RuCu2Al (Fm-3m) / r2SCAN / cell volume per atom 12.7 Å^3/atom
ScSbTe (P4/nmm) / r2SCAN+rVV10 / cell volume per atom 25.2 Å^3/atom
anatase (titanium dioxide) / r2SCAN / cell volume per atom 11.4 Å^3/atom; vs experimental value: volume = 11.36 Å³/atom (diffraction)
YSc7In4N12 (I4mm) / r2SCAN+rVV10 / cell volume per atom 12.0 Å^3/atom
rock salt zirconium nitride, (001)-plane biaxial strain: +2.4% / r2SCAN / cell volume per atom 12.5 Å^3/atom; vs experimental value: unstrained ZrN (Fm-3m): volume = 11.99 Å³/atom (diffraction)
Ba3CaTb8Pd4O20 (I4) / HSE06 / cell volume per atom 13.8 Å^3/atom
Mg2VMoO6 (R3) / r2SCAN / cell volume per atom 10.3 Å^3/atom
Pb3ZrHfSnO9 (Pm), uniaxially strained by +1% along [100] / PET-OMat-S (machine-learned potential) / cell volume per atom 14.7 Å^3/atom
La2AlAs (Cmcm) / r2SCAN / cell volume per atom 30.6 Å^3/atom
scandium monohydride (ScH) (F-43m) / r2SCAN+rVV10 / cell volume per atom 13.2 Å^3/atom
wurtzite AlN (P63mc) / LDA / cell volume per atom 10.3 Å^3/atom; vs experimental value: volume = 10.43 Å³/atom (diffraction)
Cs2PbLa2S5 (R3m) / r2SCAN+rVV10 / cell volume per atom 31.2 Å^3/atom
antimony trisulfide (Sb2S3) (R-3m) / PBE+D3(BJ) / cell volume per atom 23.7 Å^3/atom; vs experimental value: Sb2S3 (Pnma): volume = 24.41 Å³/atom (diffraction)
LiIrIn2 (Fm-3m) / rev-vdW-DF2 / cell volume per atom 17.4 Å^3/atom; vs experimental value: volume = 16.88 Å³/atom (diffraction)
ThGe2O6 (R32) / r2SCAN / cell volume per atom 11.4 Å^3/atom
Hg3SiF6 (R-3) / optB86b-vdW / cell volume per atom 16.5 Å^3/atom
Li2MgCl4 (Pna21) / r2SCAN / cell volume per atom 24.0 Å^3/atom
La-123 (Ba2LaCu3O7) (Pmmm) / vdW-DF2 / cell volume per atom 15.3 Å^3/atom
Al2BAs3 (I-4m2), (110)-plane biaxial strain: -0.5% / PBEsol / cell volume per atom 19.6 Å^3/atom
ScAlGaN3 (P3m1) / PET-OMAD-S (machine-learned potential) / cell volume per atom 9.6 Å^3/atom
Pb2BrClF2 (P4mm) / r2SCAN / cell volume per atom 21.6 Å^3/atom
Be6Fe2O9 (Cm) / r2SCAN+U / cell volume per atom 8.1 Å^3/atom
Cr2GeS4 (P2/m) / r2SCAN+rVV10 / cell volume per atom 18.3 Å^3/atom
LuYCl6 (R3) / r2SCAN+rVV10 / cell volume per atom 29.0 Å^3/atom